{"compound": "CrAsTe", "space_group": "Pca2_1", "method": "r2SCAN+SOC", "magnetization due to electron spin [T]": 0.53}
{"compound": "CrMn3Rh12", "space_group": "P4/mmm", "method": "r2SCAN+SOC", "magnetization due to electron spin [T]": 0.13}
{"compound": "La21Mn8Si7C12", "space_group": "Fm-3m", "method": "r2SCAN+SOC", "magnetization due to electron spin [T]": 0.13}
{"compound": "V4Cr", "space_group": "R-3m", "method": "r2SCAN+SOC", "magnetization due to electron spin [T]": 0.25}
{"compound": "Ni2Pt4Cu3", "space_group": "C2/m", "method": "r2SCAN+SOC", "magnetization due to electron spin [T]": 0.26}
{"compound": "Zr2Cr3Ru", "space_group": "Cmcm", "method": "r2SCAN+SOC", "magnetization due to electron spin [T]": 0.28}
{"compound": "ZrCrCo4", "space_group": "F-43m", "method": "r2SCAN+SOC", "magnetization due to electron spin [T]": 1.45}
{"compound": "Fe5B2P", "space_group": "I4/mcm", "method": "r2SCAN+SOC", "magnetization due to electron spin [T]": 1.66, "expt.": "net moment = 1.07 μB/atom (with about 12% of the phosphorus replaced by boron, at 2 K, by magnetometry, on a single crystal)"}
{"compound": "FeNiIr6", "space_group": "P4/mmm", "method": "r2SCAN+SOC", "magnetization due to electron spin [T]": 0.23}
{"compound": "Ni2PtAu", "space_group": "P4/nmm", "method": "r2SCAN+SOC", "magnetization due to electron spin [T]": 0.41}
{"compound": "Hf3Fe2Pd", "space_group": "P4/mmm", "method": "r2SCAN+SOC", "magnetization due to electron spin [T]": 0.18}
{"compound": "Fe5Ir", "space_group": "Cmmm", "method": "r2SCAN+SOC", "magnetization due to electron spin [T]": 2.31}
{"compound": "francisite-type BiCu3O2(SeO3)2Br", "method": "r2SCAN+SOC", "magnetization due to electron spin [T]": 0.16}
{"compound": "Zr6MnGe2", "space_group": "P-62m", "method": "r2SCAN+SOC", "magnetization due to electron spin [T]": 0.15}
{"compound": "Ti2CrIr2AuAl2", "space_group": "P-4m2", "method": "r2SCAN+SOC", "magnetization due to electron spin [T]": 0.11}
{"compound": "Ca2CrTiO6", "space_group": "P2_1/c", "method": "r2SCAN+SOC", "magnetization due to electron spin [T]": 0.22}
{"compound": "V3W3Al2", "space_group": "R32", "method": "r2SCAN+SOC", "magnetization due to electron spin [T]": 0.08}
{"compound": "Hf2CrPt9", "space_group": "P4/mmm", "method": "r2SCAN+SOC", "magnetization due to electron spin [T]": 0.21}
{"compound": "MnNiRhPt", "space_group": "Pmmm", "method": "r2SCAN+SOC", "magnetization due to electron spin [T]": 0.28}
{"compound": "La2Mn3FeSi4", "space_group": "P-4m2", "method": "r2SCAN+SOC", "magnetization due to electron spin [T]": 0.18}
{"compound": "Zr3Fe8Sn", "space_group": "R3m", "method": "r2SCAN+SOC", "magnetization due to electron spin [T]": 1.05}
{"compound": "BiMn2Se4", "space_group": "Cmcm", "method": "r2SCAN+SOC", "magnetization due to electron spin [T]": 0.66}
{"compound": "CrTiSe3", "space_group": "P21/m", "method": "r2SCAN+SOC", "magnetization due to electron spin [T]": 0.45}
{"compound": "C12H20MnN6O8S2", "space_group": "C2/m", "method": "r2SCAN+SOC", "magnetization due to electron spin [T]": 0.11}
{"compound": "Ti3Fe8Sn", "space_group": "R3m", "method": "r2SCAN+SOC", "magnetization due to electron spin [T]": 1.09}
{"compound": "Cs2CuVCl6", "space_group": "P-3m1", "method": "r2SCAN+SOC", "magnetization due to electron spin [T]": 0.09}
{"compound": "MnCo2Ru", "space_group": "P4/mmm", "method": "r2SCAN+SOC", "magnetization due to electron spin [T]": 0.20}